Calculated properties

[r²SCAN+rVV10] Sr2Mn2OTe2F2 (I4/mmm): maximum local spin moment = 4.130 μ_B
[N12] Eu2SnSeTe2 (Immm): maximum local spin moment = 6.689 μ_B
[HSE06] SrCoSeO6 (P312): maximum local spin moment = 0.518 μ_B
[r²SCAN+rVV10] MoI3 (Pmmn): maximum local spin moment = 2.192 μ_B
[LDA] AgCr2BiBr8 (I422) (remark: not the ground state): maximum local spin moment = 3.393 μ_B
[HSE06] MnIn2SnO6 (R3), under biaxial strain of +1.5% in the (10-10) plane: maximum local spin moment = 4.587 μ_B
[HSE06] Cs2PuCl6 (P-3m1), +2.4% biaxial strain in the (11-20) plane: maximum local spin moment = 4.246 μ_B
[PBEsol+U] Ba2V3O9 (P21), [001] axis strained uniaxially by +2.25%: maximum local spin moment = 1.006 μ_B
[r²SCAN+rVV10] CsCrSb2S7 (C2): maximum local spin moment = 2.985 μ_B
[MN15-L] K2MnCl4Br2 (I4/mmm): maximum local spin moment = 3.773 μ_B
[PBEsol] PrBiSe3 (Cmcm), with the lattice vectors of PrLuSe3: maximum local spin moment = 1.939 μ_B
[HSE06] Zn2SiO4-II, platinum atom occupying a zinc lattice site (PtZn), 1-in-8 replacement (remark: doubtful: two programs disagree under PBEsol): maximum local spin moment = 1.465 μ_B
[PBEsol+U] VAlO3(100) surface (P21/m), 19.6 Å thick film (remark: not the ground state): maximum local spin moment = 1.968 μ_B
[TASK] CaOsRuO6 (P312), with the lattice vectors of SrOsRuO6 (remark: doubtful): maximum local spin moment = 2.019 μ_B
[PBEsol+SOC] ErPt2Zn3 (P6/mmm): maximum local spin moment = 2.390 μ_B, largest magnitude of the atomic orbital moment μ_L = 3.922 μ_B
[HSE06] Tl2MnSnBr6 (R-3): maximum local spin moment = 4.562 μ_B
[r2SCAN] GdNbO4 (I41/amd), with the lattice vectors of GdVO4: maximum local spin moment = 6.906 μ_B
[PBEsol+U] CsUF6 (R-3): maximum local spin moment = 1.092 μ_B
[HISS] Heusler TaCo2Al(110) surface, 4.2 Å thick film: maximum local spin moment = 1.650 μ_B
[MGGAC] Ba2LaRuO6 (R-3), uniaxial [0001] strain of +3%, laterally clamped: maximum local spin moment = 2.250 μ_B [observed: unstrained Ba2LaRuO6 (P-1): ordered moment 1.96 μB (powder, for Ru, neutron diffraction)]
[HISS] AgMnTiS4 (Imma): maximum local spin moment = 3.905 μ_B
[SCAN] LaFeF6 (Fm-3m), -1.6% biaxial strain in the (110) plane: maximum local spin moment = 4.306 μ_B
[r²SCANh] Cs2MoF5 (P4/mmm), -0.75% biaxial strain in the (001) plane (remark: not the ground state): maximum local spin moment = 2.574 μ_B
[HSE06] CeSbTe, (001) film, ≈9 Å thick, Te → S substitution at the outermost Te sites: maximum local spin moment = 0.999 μ_B